Crystal	Symmetry	Case	Theory	Remark	Result	experiment
Zn5Co2La	Immm	-	r²SCAN	-	resistivity times mean free path along worst axis 23.5 ×10⁻¹⁶ Ω m²	-
ordered BiOI0.75Cl0.25	Amm2	-	HSE	-	calculated least direct gap 2.36 eV; calculated band gap with spin-orbit coupling 1.89 eV; calculated least direct gap with spin-orbit coupling 1.89 eV	BiOI0.75Cl0.25 (alloy, P4/nmm): band gap = 1.81 eV (optical absorption edge)
Ir2Nb	I4_1/amd	(116) surface plane	BEEF-vdW, on RPBE's structures	-	adsorption energy of CO by BEEF-vdW -1.91 eV	-
GaCu2Pt8	C2/m	-	r²SCAN	-	field gradient Vzz (Cu) 1.12 ×10²¹ V/m²; field gradient's asymmetry (Cu) 0.91; quadrupole coupling size (Cu) 5.96 MHz; highest NQR line (Cu) 3.36 MHz; field gradient Vzz (Ga) 2.34 ×10²¹ V/m²; field gradient's asymmetry (Ga) 0.26	-
Au(110)/1L-SnSe	-	-	r2SCAN+rVV10	-	unrelaxed work of separation 1.08 J/m²; spacing 2.54 Å; work function of the contact 4.97 eV; change of vacuum level on adding the sheet -0.780 eV	-
C9H4N3OSTl	P2_1/c	-	r2SCAN+rVV10	-	nearest neighbours (C–H) 1.08 Å; nearest neighbours (C–N) 1.16 Å; nearest neighbours (O–N) 1.29 Å; nearest neighbours (C–C) 1.39 Å; nearest neighbours (C–S) 1.73 Å; nearest neighbours (Tl–O) 2.63 Å	-
MnNi37O38	R-3	-	r2SCAN+U	-	density 6.74 g/cm³; energy above competing phases 2 meV/atom	-
Ag2LiGe	Fm-3m	-	r²SCAN	-	shear modulus 24.7 GPa; Young's modulus 66.9 GPa; Poisson ratio 0.35; density 7.62 g/cm³; hydrostatic bulk modulus 76.0 GPa; universal anisotropy index 6.2	-
VS2	P-6m2	on the lattice of MoS2	r2SCAN+D3(BJ)	-	net magnetic moment 0.33 μB per atom	-
Pr2Co2Al	Immm	-	r²SCAN	-	resistivity times mean free path along worst axis 29.9 ×10⁻¹⁶ Ω m²; spin polarisation of current 38 %	-
Ag3BaSb2	P-1	neutral vacant Sb site (5-fold site), 24-atom supercell	r²SCAN	-	mean outward shift of the defect site's first shell of neighbours -0.114 Å; largest shift of a host atom 0.346 Å	-
NiV7	I4/mmm	-	r²SCAN	-	volume 12.9 Å³ per atom	-
IrRh2Cr	Ama2	-	r²SCAN	-	plasma frequency 4.28 eV; rms Fermi velocity 3.22 ×10⁵ m/s; resistivity times mean free path 9.28 ×10⁻¹⁶ Ω m²; lowest plasma frequency 3.21 eV; highest plasma frequency 4.76 eV; resistivity times mean free path along best axis 7.71 ×10⁻¹⁶ Ω m²	-
TiMo2Si2C5	R3m	-	HSEsol	-	density of states within about 0.4 eV of the Fermi level 0.303 states/eV per atom	-
CoYGe2	Cmcm	-	GGA-PBEsol	-	elastic Debye temperature 315.5 K	-
Ti5Te4(110) (I4/m)/BaTiO3(210) (P4mm) junction	-	-	r2SCAN+rVV10	-	shortest distance across 1.81 Å; interface dipole 0.63 eV	-
SrLiAs	Pnma	n-type carriers	r2SCAN+SOC	-	highest power factor over relaxation time (300 K) 11 ×10¹⁰ W/(m K² s); highest power factor over relaxation time (600 K) 33 ×10¹⁰ W/(m K² s); highest power factor over relaxation time (900 K) 57 ×10¹⁰ W/(m K² s)	-
CaGe3Se4	P1	-	B3LYP	without LO-TO splitting	highest zone-center phonon frequency 211 cm⁻¹	-
Zn17MgSr	R3m	-	r²SCAN	-	states at the Fermi level 0.29 per eV per atom	-
Mo5Pt4	I4/mmm	-	r²SCAN	-	resistivity times mean free path along worst axis 12.0 ×10⁻¹⁶ Ω m²	-
scheelite-type VYO4	-	(100)-plane biaxial strain: -3%, cell clamped out of plane	GGA-PBEsol	-	static dielectric constant 15.9	unstrained VYO4 (I41/amd): static permittivity = 11.03 (polycrystal, microwave TE01δ resonator)
Rh6Hf2C	Fm-3m	(111) surface plane, film 13.7 angstroms in thickness	r²SCAN	-	calculated band gap 0.00 eV	-
P-3m1 ZrS2(0001) on P3121 Se(10-10)	-	-	r2SCAN+rVV10	-	work of separation 0.25 J/m²; shortest distance across 3.37 Å; interface dipole 0.18 eV	-
ordered ZnTe0.75Se0.25	P-43m	Co-for-Zn substitution	r2SCAN+rVV10 with HSE06 band edges	-	unpaired electrons (charge 0) 3; unpaired electrons (charge -1) 2	-
Mn2PrSiGe	Cmcm	-	HSE	doubtful	net magnetic moment 1.87 μB per atom	-
CuPt-ordered GaAs0.5P0.5	-	for T = 300 K	r²SCAN	-	lattice thermal conductivity 42 W/(m K); isotopically pure lattice thermal conductivity 43 W/(m K); lattice thermal conductivity in 100 nm grains 14 W/(m K); lattice thermal diffusivity 24 mm²/s; isochoric heat capacity 1.74 MJ/(m³ K); heat capacity weighted anharmonic linewidth percent of frequency 0.56	GaAs0.5P0.5 (alloy, F-43m): thermal conductivity = 14 W/(m K) (polycrystal, 273 K, Te-, Se- or Si-doped, n = 2-4e18 cm-3)
UBaTe4	C2/m	for T = 600 K	r2SCAN+rVV10	-	cubic forces at classical thermal displacements percent of harmonic 28; four phonon percent of heat carrying phonons scattering 17; tunnelling percent of conductivity 25	-
WSc2N4	Fddd	-	r2SCAN+D3(BJ)	doubtful	mean electronic relative permittivity 7.355; long-wavelength refractive index (mean over directions) 2.712	-
CrPtSbO6	P4_2nm	-	r2SCAN+U	-	field gradient Vzz (Cr) 1.45 ×10²¹ V/m²; field gradient's asymmetry (Cr) 0.41; quadrupole coupling size (Cr) 5.27 MHz; highest NQR line (Cr) 2.71 MHz; field gradient Vzz (Sb) 5.70 ×10²¹ V/m²; field gradient's asymmetry (Sb) 0.96	-
ordered BaZr0.5Ti0.5O3	Fm-3m	-	r²SCAN	-	mean linear thermal expansion at 300 K 11.2 ppm/K; mean linear thermal expansion from 300 to 1000 K 12.3 ppm/K; fully quasi harmonic thermal expansion at 300 K 12.3 ppm/K; mean Gruneisen parameter at 300 K 2.27; thermal pressure at 300 K 5.6 MPa/K; zero point swelling 0.67 % of volume	-
SnCsCl3	R3c	-	r2SCAN+rVV10	-	bulk modulus 15 GPa	-
Ga2Ni6Tm3	Im-3m	-	r²SCAN	-	permittivity at 633 nm (ε1) -15; permittivity at 633 nm (ε2) 30	-